First-principles data

r2SCAN run on CaAu4InGa2 in R-3m finished: G-modulus = 18.3 GPa, Young's modulus (Y) = 50.6 GPa, transverse contraction ratio = 0.38, calculated density = 10.9 g/cc, bulk modulus (K) = 61.8 GPa, elastic anisotropy index Aᵁ = 1.9
r2SCAN run on Sc2HfO5 in C2/m finished: net spin moment = 0.0 μB per atom
HSE06+D3(BJ) run on C8H8Br4 in P21/c, pressure: 1.5 GPa finished: atomic volume = 12 Å³/atom [measured: C8H8Br4 (P21/c) at ambient pressure: volume 13.40 Å³/atom (173 K, diffraction)]
r²SCAN+U run on CoNbO4 in C2/m finished: atomic volume = 12 Å³/atom [measured: volume 11.76 Å³/atom (diffraction)]
r2SCAN run on InGaAlAs3 in P3m1, -1.5% uniaxial strain along [0001] finished: average Poisson strain = 0.328 %
SG4 run on RbTe in Pbam (remark: doubtful) finished: average electronic part of the relative permittivity = 6.812, isotropically averaged refractive index n(λ → ∞) = 2.610
r2SCAN run on Zr4RuCu in Cmmm finished: CIE L* = 81, color coordinate a* = 0.00, b* = 2, CIELAB chroma = 2
r2SCAN run on Ca8Mg2Ni in C2/m finished: elastic stiffness C44 = 7.4 GPa, elastic stiffness C55 = 10.9 GPa, elastic stiffness C66 = 11.5 GPa, elastic stiffness C15 = -1.2 GPa, elastic stiffness C25 = 4.9 GPa, elastic stiffness C35 = -4.5 GPa
r2SCAN run on Sc2Mg5Al in Amm2 finished: elastic stiffness C11 = 112 GPa, elastic stiffness C12 = 22.7 GPa, elastic stiffness C13 = 23.7 GPa, elastic stiffness C22 = 106 GPa, elastic stiffness C23 = 29.6 GPa, elastic stiffness C33 = 97.0 GPa
r²SCAN+rVV10 run on chalcopyrite MgSiAs2 in I-42d, Co substituting for Si, 1 in 10 finished: total spin magnetic moment of the cell = 3 μB, maximum local spin moment = 2.040 μB
r²SCAN+rVV10 run on KScGeBr6 in P-31c finished: energy above the convex hull = 20 meV per atom, atomisation energy per atom = 3.50 eV/atom, calculated density = 3.58 g/cc
optB86b-vdW run on chalcopyrite CuTlS2 in I-42d, neutral S vacancy, 32-atom cell, from the pure elements (remark: doubtful: it includes the strain energy of another functional's geometry) finished: E_f = 0.9 eV